First-principles data

formula	symmetry	case	experimental value	method	remark	result
zinc beryllium sulfide (Zn4BeS5)	I-4	-	-	HSE06 hybrid DFT	-	calculated direct gap Eg^dir 3.88 eV
cesium erbium zinc telluride (CsErZnTe3)	Cmcm	-	band gap 2.12 eV (approximate value)	PBE+D3	4f levels left out	calculated direct gap Eg^dir 1.33 eV
Ra2SrReO6	R-3	-	-	HSE06 hybrid DFT	-	calculated direct gap Eg^dir 1.29 eV
RuTiTeO7	P2_1/c	-	-	r2SCAN+rVV10	-	calculated direct gap Eg^dir 0.42 eV
CsCdAuS2	Cmme	-	-	DFT (PBE)	-	calculated direct gap Eg^dir 2.46 eV
Tl5SbSe4	C2/m	-	-	HSE06 hybrid DFT	-	calculated direct gap Eg^dir 0.50 eV; calculated E_gap with SO coupling 0.34 eV; calculated lowest direct bandgap including spin-orbit interaction 0.38 eV
CoSO4	Pmn2_1	-	-	HSE06 hybrid DFT	-	calculated direct gap Eg^dir 4.71 eV
rock-salt AgCl	Fm-3m	r2SCAN-optimized structure	smallest direct gap 5.1 eV (roughly, at an unstated temperature, from the absorption edge)	mBJ	-	calculated direct gap Eg^dir 4.70 eV
kesterite-type ZnAg2GeS4	-	-	ZnAg2GeS4 (tetragonal, I-42m): band gap 2.5 eV	HSE06 hybrid DFT	-	calculated direct gap Eg^dir 2.15 eV
SnCaB2S6	R-3	-	-	HSE06 hybrid DFT	-	calculated direct gap Eg^dir 2.09 eV; calculated E_gap with SO coupling 1.84 eV; calculated lowest direct bandgap including spin-orbit interaction 2.08 eV
Fe2Cu2Sr3O5Se2	I4/mmm	-	-	HSE06 hybrid DFT	-	calculated direct gap Eg^dir 1.98 eV
IrSI	Pmmn	-	-	r2SCAN+rVV10	-	calculated direct gap Eg^dir 0.28 eV; calculated E_gap with SO coupling 0.24 eV
Co3OF5	Amm2	-	-	r2SCAN+U	-	calculated direct gap Eg^dir 1.57 eV
RhYSe2S	Pnma	-	-	HSE06+D3	-	calculated direct gap Eg^dir 1.35 eV; calculated E_gap with SO coupling 1.05 eV; density 6.76 g/cm3; formation energy with respect to competing phases 23 meV per atom
rubidium calcium hydride (RbCaH3)	Pm-3m	-	-	HSE06 hybrid DFT	-	calculated direct gap Eg^dir 4.46 eV
cesium calcium fluoride (Cs3Ca2F7)	I4/mmm	-	-	HSE06 hybrid DFT	-	calculated direct gap Eg^dir 8.47 eV; calculated E_gap with SO coupling 8.34 eV
C7H7AgO3S	P2_1/c	-	-	HSE06 hybrid DFT	-	calculated direct gap Eg^dir 4.73 eV; calculated E_gap with SO coupling 4.70 eV
strontium chromium americium oxide (SrCrAmO4)	I4mm	-	-	HSE06 hybrid DFT	-	calculated direct gap Eg^dir 2.74 eV
C14H20CoN8O8	P-1	-	-	HSE06 hybrid DFT	-	calculated direct gap Eg^dir 2.59 eV
ThOTe	P4/nmm	on the r2SCAN structure	optical gap 1.45 eV (at an unstated temperature, by optical absorption, on a single crystal)	HSE06 with spin-orbit coupling	it relaxed far from the starting structure	calculated direct gap Eg^dir 1.06 eV
thallium niobium sulfide (Tl3NbS4)	P-1	-	Tl3NbS4 (I-43m): band gap 2.58 eV	r2SCAN+rVV10	-	calculated direct gap Eg^dir 2.39 eV; calculated E_gap with SO coupling 2.25 eV
sodium lead yttrium bromide (NaPbYBr6)	P-31c	-	-	HSE06 hybrid DFT	-	calculated direct gap Eg^dir 4.41 eV; calculated E_gap with SO coupling 3.42 eV; calculated lowest direct bandgap including spin-orbit interaction 3.51 eV
CdSbO2F	P2_1/c	-	-	HSEsol	-	calculated direct gap Eg^dir 3.88 eV; calculated E_gap with SO coupling 3.86 eV; density 5.24 g/cm3; formation energy with respect to competing phases 23 meV per atom
copper indium hafnium selenide (CuInHfSe3)	P2_1/m	-	-	HSE06 hybrid DFT	-	calculated direct gap Eg^dir 1.25 eV; calculated E_gap with SO coupling 1.02 eV; calculated lowest direct bandgap including spin-orbit interaction 1.22 eV
C11H14N2O5	P2_1	-	-	HSE06 hybrid DFT	-	calculated direct gap Eg^dir 4.83 eV; calculated E_gap with SO coupling 4.75 eV
copper cadmium aluminum selenide (CuCd2AlSe4)	I-42m	-	-	HSE06 hybrid DFT	-	calculated direct gap Eg^dir 1.76 eV
HgK2SiS4	C2	-	-	r2SCAN+rVV10	-	calculated direct gap Eg^dir 2.91 eV; calculated E_gap with SO coupling 2.56 eV
barium niobium nitride (Ba2NbN3)	C2/c	-	-	r2SCAN meta-GGA	-	calculated direct gap Eg^dir 2.34 eV
Ca2Cs3At2Br5	I4/mmm	-	-	r2SCAN+rVV10	-	calculated direct gap Eg^dir 4.26 eV; calculated E_gap with SO coupling 3.48 eV; calculated lowest direct bandgap including spin-orbit interaction 3.48 eV
Cs2H2Cl3F	Fmm2	-	-	r2SCAN+rVV10	-	calculated direct gap Eg^dir 5.42 eV
InBa4SbO8	Cmmm	-	-	HSE06 hybrid DFT	-	calculated direct gap Eg^dir 4.35 eV; calculated E_gap with SO coupling 4.21 eV
lead europium iodide (PbEuI4)	P2/m	-	-	HSE06 hybrid DFT	-	calculated direct gap Eg^dir 2.71 eV